{"compound": "tetragonal Zn4Mg8Ba", "space_group": "I4/mmm", "method": "DFT-r2SCAN", "bulk elastic modulus [GPa]": 44}
{"compound": "tetragonal PtNdMgGe2", "space_group": "I-4m2", "method": "DFT-PBEsol", "calculated electronic band gap [eV]": 0.00}
{"compound": "rhombohedral As(0001)/hexagonal WS2(0001) interface", "method": "r²SCAN+rVV10 with HSE06 band edges", "remark": "this method failed a lab check: a barrier's change between two metals on one substrate", "electron Schottky barrier [eV]": 0.40, "hole Schottky barrier [eV]": 1.11}
{"compound": "Eu2Si2O7", "space_group": "Pnma", "method": "DFT-r2SCAN", "average Eu Bader charge [e]": 2.20, "average Si Bader charge [e]": 3.31, "average O Bader charge [e]": -1.57}
{"compound": "orthorhombic Ag3PF8", "space_group": "C222", "method": "r²SCAN+rVV10", "electric field gradient (EFG) V_zz at phosphorus nuclei [×10²¹ V/m²]": -1.70, "EFG asymmetry (P)": 0.11}
{"compound": "rock-salt CaTe", "space_group": "Fm-3m", "method": "r²SCAN+rVV10 and r²SCAN", "frequency of the strongest IR mode [cm^-1]": 163, "absolute infrared intensity of the most intense band [km/mol]": 533, "sum of infrared (IR) band intensities [km/mol]": 533, "wavenumber of the highest-lying longitudinal polar phonon [cm^-1]": 224}
{"compound": "chalcopyrite silver gallium telluride", "system": "ε_biax = -3% in the (110) plane", "method": "PET-OMat-S (machine-learned potential)", "average volume per atom [Å³ per atom]": 30.7, "lab value": "unstrained AgGaTe2 (I-42d): volume 29.51 Å³/atom (diffraction)"}
{"compound": "Au2PdCuIn2", "space_group": "C2", "method": "DFT (LDA)", "remark": "doubtful: it includes the strain energy of another functional's geometry", "formation enthalpy [eV per atom]": -0.20}
{"compound": "hexagonal AlHfPt2", "space_group": "P6_3/mmc", "method": "DFT-r2SCAN", "average volume per atom [Å³ per atom]": 16.9}
{"compound": "Os/ZnTe(110)", "method": "DFT-r2SCAN", "interfacial energy per unit area (γ_int) [J/m^2]": 1.95}
{"compound": "tetragonal Sc5Sb4S", "space_group": "I4/mmm", "system": "(110) surface, 11.4 Å slab", "method": "DFT (LDA)", "calculated electronic band gap [eV]": 0.00}
{"compound": "orthorhombic Ga4IrRu3", "space_group": "Pmmm", "method": "DFT-r2SCAN", "spin polarization at the Fermi level [%]": -15}